Simulation summary

With rVV10, we obtain for BaBi2O4 (C2/m) (at 1.5 GPa) a mean atomic volume of 18.7 Å^3/atom.
Calculations on AuBiIn2Sn (P3m1) ((0001) biaxial strain, ε = +3%) with SCAN+rVV10 yield a DOS within ~0.2 eV of EF of 0.415 states/eV per atom and a mean biaxial stress (tension positive) of 2.158 GPa.
With r2SCAN meta-GGA, we obtain for P2SrZn2 (P-3m1) a root-mean-square displacement of Sr along one axis at 298 K of 0.087 Å, a root-mean-square displacement of Zn along one axis at 298 K of 0.097 Å and a root-mean-square displacement of P along one axis at 298 K of 0.081 Å.
With r2SCAN+rVV10, we obtain for CoPaTe2 (P1) a NN Co–Pa separation of 2.07 Å and a NN Co–Te separation of 2.55 Å.
With MACE-MPA-0 (machine-learned potential), we obtain for Ag3Al6Cu (P3m1) (remark: without LO-TO splitting) a top zone-centre optical mode of 298 cm⁻¹.
Calculations on ZrNi4As2 (P42/mnm) with r2SCAN meta-GGA (remark: the magnetic order is undecided) yield a maximum local magnetic moment of 0.13 μB, a μ0M of 0.07 T, a Fermi-level spin polarization magnitude of 9 % and an energy gain of the FM state over the most stable alternative spin configuration of 1 meV per magnetic atom.
Calculations on Al2F11Sr2Tl (I4/mmm) with HSE06 hybrid DFT yield a calculated energy gap of 7.16 eV.
With OFR2, we obtain for wurtzite CdSe (P63mc) (+1.2% uniaxial strain along [1-100]) an electron effective mass of 0.08 m_e. In experiments on unstrained CdSe (wurtzite, P63mc), the electron mass is 0.13 m_e (300 K).
With HSE06 hybrid DFT, we obtain for BaBr9Cs3Mn2 (P-3m1) a calculated minimum direct energy gap of 4.91 eV.
Calculations on Mg2O4V (I4_1/amd) with r2SCAN+U (remark: the magnetic order is undecided) yield a maximum local magnetic moment of 0.76 μB, a μ0M of 0.16 T and an energy gain of the FM state over the most stable alternative spin configuration of 0.0 meV per magnetic atom.
With r2SCAN+rVV10, we obtain for SrPtBi (I41md) a mean atomic volume of 28.1 Å^3/atom.
With r2SCAN+rVV10, we obtain for beta-indium iodate a mean atomic volume of 14.8 Å^3/atom. As measured, it has a volume of 14.97 Å³/atom (293 K, diffraction).
Calculations on CuGaSc4Zn2 (R-3m) with r2SCAN meta-GGA yield a calculated energy gap of 0.00 eV.
With r2SCAN+rVV10, we obtain for CsAmSe2 (R-3m) a CIE 1976 lightness of 53, a CIELAB a* of -5 and a C*ab of 10.
Calculations on the (14-50) surface of Y3Pd4 (R-3) with r2SCAN meta-GGA yield a surface energy per unit area of 1.18 J/m2.
Calculations on CoMg3Y4 (P4/mmm) with r2SCAN meta-GGA yield an orbital-resolved DOS at EF for Y 4d (eV⁻¹ per Y atom) of 1.01 and an orbital-resolved DOS at EF for Co 3d (eV⁻¹ per Co atom) of 0.15.
With r2SCAN meta-GGA, we obtain for o-diphosphorus pentoxide (at a temperature of 600 K) a median group velocity vg of the heat carriers in the direction of maximum thermal conductivity of 2.4 km s⁻¹.
With r2SCAN meta-GGA, we obtain for Mg2PSe (R3m) an energy above the ground-state hull of 93 meV atom⁻¹, an atomisation energy per atom of 3.34 eV atom⁻¹ and a calculated density of 3.35 g/cc.
With r2SCAN+rVV10, we obtain for C5H4CuO4 (P41212) an energy separation to the next valence band of the same spin of 0.03 eV.
Calculations on H6MgRb4 (P4/mnc) with r2SCAN meta-GGA yield an electron DOS mass mde of 0.52 m_e, an effective density of states in the conduction band at 300 K of 9.4e+18 cm⁻³, an energy separation between the two lowest conduction bands of 1.67 eV, an effective hole mass of 6.9 m_e, a density-of-states mass md* for holes of 14 m_e and a NV (300 K) of 1.3e+21 cm⁻³.
With HSE06 hybrid DFT, we obtain for Zr_Ca in Ca2O4Zr (Pbam) (remark: further charges may be stable) a (2+/+) CTL above the VBM of 4.80 eV, a (2+/+) CTL below the CBM of 0.66 eV, a (+/0) CTL above the VBM of 5.13 eV and a (+/0) CTL below the CBM of 0.34 eV.
With r2SCAN-L, we obtain for As2BGa2Sb (Imm2) a ΔHf of -0.14 eV atom⁻¹.
Calculations on Vac_F[0] in chromium difluoride (P2_1/c) (F-rich chemical potentials) with r2SCAN+U yield a ΔM_tot of 1 μB.
With HSE06 hybrid DFT, we obtain for a (101) slab of Al2BaPt2 (I4/mmm) (d_slab = 8.0 Å) (remark: doubtful) a DOS within ~0.2 eV of EF of 0.570 states/eV per atom.